DFT results

Au2In3Y3 (space group P-62m, #189) / r2SCAN / E_f -0.79 eV/atom
ordered Zr0.5Ti1.5N (space group Amm2, #38) / RPA@r2SCAN / E_f -1.27 eV/atom
Ti2MoSi(PO4)6 (space group R3) / r2SCAN+U+rVV10 / E_f -2.57 eV/atom
beta-barium fluorozirconate / r2SCAN / E_f -4.16 eV/atom
LaGa2 (space group I41/amd), no spin / r2SCAN / E_f -0.80 eV/atom; vs lab value: LaGa2 (P6/mmm): formation enthalpy -208 kJ/mol (by direct synthesis calorimetry)
Zr3C2Bi (space group P63/mmc) / r2SCAN / E_f -0.86 eV/atom
ordered SnS1.5Te0.5 (space group C2/m, #12) / HSE06+D3(BJ) / E_f -0.45 eV/atom
BaSnTe4Tl2 (space group P-42_1c, #114) / r2SCAN+rVV10 / E_f -0.77 eV/atom